InAuCuSb [P3m1] | PBEsol | lattice constant a 4.224 Å | lattice constant c 5.248 Å | density 10.18 g/cm³ | mean distance to the nearest neighbour 2.665 Å
4H-elemental silver | r²SCAN | lattice constant a 2.906 Å | lattice constant c 9.482 Å | density 10.33 g/cm³ | mean distance to the nearest neighbour 2.904 Å | mean distance from Ag to its 12 nearest neighbours 2.905 Å [measured: a = 2.886, c = 10 Å (diffraction); Ag (Fm-3m): density = 10.5 g/cm³ (pure)]
Na2Pd3Ni3Ge4 [P6/mmm, no. 191], under uniaxial strain of +1% in the [0001] direction | PBE | lattice constant a 5.535 Å | lattice constant c 7.594 Å | density 6.856 g/cm³ | mean distance to the nearest neighbour 2.573 Å | shortest distance from Ge to its first shell of neighbours 2.397 Å | longest distance from Ge to its first shell of neighbours 2.568 Å
rutile stannic oxide, (001) in-plane biaxial strain of +0.75% | PBEsol | lattice constant a 4.811 Å | lattice constant c 3.204 Å | density 6.748 g/cm³ | mean distance to the nearest neighbour 2.074 Å | shortest distance from Sn to its first shell of neighbours 2.074 Å | longest distance from Sn to its first shell of neighbours 2.085 Å [measured: unstrained SnO2 (cassiterite, P42/mnm): density = 6.95 g/cm³ (single crystal); unstrained SnO2 (rutile, P42/mnm): a = 4.737, c = 3.186 Å (low temperature)]
magnesium bismuthide (Mg3Bi2) [C2/m, no. 12] | PBEsol | lattice constant a 8.043 Å | lattice constant b 4.667 Å | lattice constant c 7.335 Å | density 5.921 g/cm³ | mean distance to the nearest neighbour 2.954 Å | mean distance from Bi to its 7 nearest neighbours 3.019 Å [measured: Mg3Bi2 (P-3m1): density = 5.945 g/cm³ (298 K)]
Ru3Cu [P-6m2, no. 187] | PBEsol | lattice constant a 2.674 Å | lattice constant c 8.425 Å | density 11.67 g/cm³ | mean distance to the nearest neighbour 2.598 Å
NaLi2Sb [Fm-3m], at 5 GPa | PBEsol | lattice constant a 6.499 Å | density 3.838 g/cm³ | mean distance to the nearest neighbour 2.814 Å | shortest distance from Sb to its first shell of neighbours 2.814 Å | longest distance from Sb to its first shell of neighbours 2.814 Å | change in volume -11.79 %
Cd2ZnS3 [Imm2] | PBEsol | lattice constant a 3.987 Å | lattice constant b 12.03 Å | lattice constant c 5.700 Å | density 4.693 g/cm³ | mean distance to the nearest neighbour 2.390 Å
germanium(IV) nitride (Ge3N4) [I-43d, no. 220], silicon replacing nitrogen, sublattice concentration 1/16 | PBE | lattice constant a 7.043 Å | mean distance from the doped site to its 3 nearest neighbours 2.159 Å | change in volume per atom 7.196 %
B1 lead(II) selenide | PBEsol | lattice constant a 6.106 Å | density 8.348 g/cm³ | mean distance to the nearest neighbour 3.053 Å | mean distance from Pb to its 6 nearest neighbours 3.053 Å [measured: a = 6.117 Å (NaCl type, 300 K), density = 8.1 g/cm³ (clausthalite, cubic, single crystal)]
ε-titanium dihydride | PBEsol | lattice constant a 3.178 Å | lattice constant c 4.133 Å | density 3.969 g/cm³ | mean distance to the nearest neighbour 1.895 Å | mean distance from Ti to its 8 nearest neighbours 1.895 Å [measured: a = 4.44 Å (ε, face-centred tetragonal, face-centred tetragonal cell, cathodically formed hydride layer), density = 3.91 g/cm³ (face-centred tetragonal)]
Sr2ZnN2 [I4/mmm, no. 139], pressure: 10 GPa | PBEsol | lattice constant a 3.675 Å | lattice constant c 12.35 Å | density 5.348 g/cm³ | mean distance to the nearest neighbour 2.057 Å | shortest distance from Sr to its first shell of neighbours 2.454 Å | longest distance from Sr to its first shell of neighbours 2.602 Å [measured: Sr2ZnN2 (I4/mmm) at ambient pressure: a = 3.857, c = 12.935 Å (diffraction)]
CaCeFe2O6 [R32, no. 155], pressure: 2 GPa | PBEsol | lattice constant a 5.359 Å | lattice constant c 12.69 Å | density 6.124 g/cm³ | mean distance to the nearest neighbour 1.987 Å | shortest distance from O to its first shell of neighbours 1.901 Å | longest distance from O to its first shell of neighbours 1.926 Å
WMoN [I4_1md, no. 109] | PBEsol | lattice constant a 4.233 Å | lattice constant c 7.917 Å | density 13.76 g/cm³ | mean distance to the nearest neighbour 2.085 Å
Sr2TiNbO6 [P4/mmm], +0.8% biaxial strain in the (110) plane | PBEsol | lattice constant a 5.603 Å | lattice constant c 4.000 Å | density 5.450 g/cm³ | mean distance to the nearest neighbour 2.144 Å | shortest distance from Sr to its first shell of neighbours 2.801 Å | longest distance from Sr to its first shell of neighbours 2.823 Å
rock-salt silver(I) chloride [Fm-3m, no. 225], pressure: 2 GPa | PBEsol | lattice constant a 5.390 Å | density 6.079 g/cm³ | mean distance to the nearest neighbour 2.695 Å | shortest distance from Ag to its first shell of neighbours 2.695 Å | longest distance from Ag to its first shell of neighbours 2.695 Å | change in volume -3.191 % [measured: AgCl (Fm-3m) at ambient pressure: a = 5.54 Å, density = 5.56 g/cm³ (single crystal, 293 K)]
beta-cristobalite silicon dioxide [I-42d, no. 122], (001) in-plane biaxial strain of +2.25% | r²SCAN | lattice constant a 5.076 Å | lattice constant c 7.267 Å | density 2.131 g/cm³ | mean distance to the nearest neighbour 1.612 Å | shortest distance from Si to its first shell of neighbours 1.612 Å | longest distance from Si to its first shell of neighbours 1.612 Å [measured: unstrained SiO2 (phase not stated): density = 2.65 g/cm³ (crystalline); unstrained SiO2 (β-cristobalite, I-42d): a = 5.07, c = 7.17 Å]
perovskite potassium magnesium trifluoride, pressure: 3 GPa | PBEsol | lattice constant a 3.936 Å | density 3.280 g/cm³ | mean distance to the nearest neighbour 2.131 Å | shortest distance from K to its first shell of neighbours 2.783 Å | longest distance from K to its first shell of neighbours 2.783 Å | change in volume -3.640 % [measured: KMgF3 (Pm-3m) at ambient pressure: a = 3.99 Å (293 K, powder X-ray diffraction); KMgF3 (perovskite, Pm-3m) at ambient pressure: density = 3.15 g/cm³]
fluorite-type strontium chloride [Fm-3m, no. 225] | PBEsol | lattice constant a 6.914 Å | density 3.185 g/cm³ | mean distance to the nearest neighbour 2.994 Å | shortest distance from Sr to its first shell of neighbours 2.994 Å | longest distance from Sr to its first shell of neighbours 2.994 Å [measured: a = 6.99 Å (CaF2 type), density = 3.052 g/cm³ (fluorite, 300 K, X-ray)]
scandium aluminate (ScAlO3) [R-3, no. 148] | PBE | lattice constant a 5.076 Å | lattice constant c 13.86 Å | density 3.864 g/cm³ | mean distance to the nearest neighbour 1.936 Å | mean distance from Al to its 6 nearest neighbours 1.951 Å [measured: ScAlO3 (perovskite, Pnma): density = 4.28 g/cm³]
ordered GeS0.5Te0.5 [R3m, no. 160] | rev-vdW-DF2 | lattice constant a 4.003 Å | lattice constant c 20.55 Å | density 5.327 g/cm³ | mean distance to the nearest neighbour 2.696 Å | shortest distance from Ge to its first shell of neighbours 2.594 Å | longest distance from Ge to its first shell of neighbours 3.000 Å
delafossite ScCuO2 [R-3m, no. 166], pressure: 5 GPa | PBEsol | lattice constant a 3.160 Å | lattice constant c 16.92 Å | density 4.783 g/cm³ | mean distance to the nearest neighbour 1.875 Å | shortest distance from Cu to its first shell of neighbours 1.804 Å | longest distance from Cu to its first shell of neighbours 1.804 Å [measured: ScCuO2 (3-layer polytype, R-3m) at ambient pressure: a = 3.223, c = 17.071 Å (powder X-ray diffraction)]
löllingite-type ruthenium diarsenide, (100) in-plane biaxial strain of -1.5% | PBEsol | lattice constant a 5.489 Å | lattice constant b 6.078 Å | lattice constant c 2.922 Å | density 8.547 g/cm³ | mean distance to the nearest neighbour 2.413 Å | shortest distance from Ru to its first shell of neighbours 2.413 Å [measured: RuAs2 (Pnnm): a = 5.41, b = 6.17 Å (on the paper's own axes); unstrained RuAs2 (loellingite, Pnnm): density = 8.364 g/cm³ (298 K)]
ordered In0.5Ga0.5N [P-4m2, no. 115], under uniaxial strain of -1.2% in the [001] direction | PBEsol | lattice constant a 3.350 Å | lattice constant c 4.719 Å | density 6.665 g/cm³ | mean distance to the nearest neighbour 2.012 Å | shortest distance from Ga to its first shell of neighbours 1.972 Å | longest distance from Ga to its first shell of neighbours 1.972 Å